DFT results

Formula, Space group, Theory, Remark, Result, experiment
tetragonal dipotassium tellurate (K2TeO4), I-42m, SCAN+rVV10, -, V/N 25.4 Å^3/atom, K2TeO4 (Pnma): volume = 18.52 Å³/atom (diffraction)
tetragonal Zr3C2N, I4/mmm, SCAN, -, DOS near E_F (about ±0.2 eV) 0.208 states/eV per atom, -
trigonal WTaN2, P3m1, DFT-HSE06, -, calculated E_gap 0.00 eV, -
cubic Ge(110) with a B1 KI(110) overlayer, -, r2SCAN+rVV10, -, work of separation W_sep 0.376 J m⁻²; shortest distance across the interface 2.88 Å; interface dipole Δ -1.31 eV, -
Mn2Fe5AuN7, R3m, DFT-r2SCAN, -, ρ 6.67 g cm⁻³; formation energy ΔE_cp relative to the most competing phases 86 meV/atom; cohesive energy 4.62 eV/atom; D(E_F) 0.24 per eV per atom, -
Cs3Tl2I2Br5, I4/mmm, r2SCAN+rVV10, -, V/N 41.3 Å^3/atom, -
orthorhombic calcium difluoride (CaF2), Pnma, DFT-r2SCAN, -, ∂P_a/∂T at constant strain at 300 K 5.7 MPa/K; b-axis thermal pressure coefficient at 300 K 4.6 MPa/K; c-axis thermal pressure coefficient at 300 K 4.0 MPa/K, -
CoCu4Ag4, I4/mmm, DFT-PBEsol, not the ground state, ΔH_f 0.22 eV/atom, -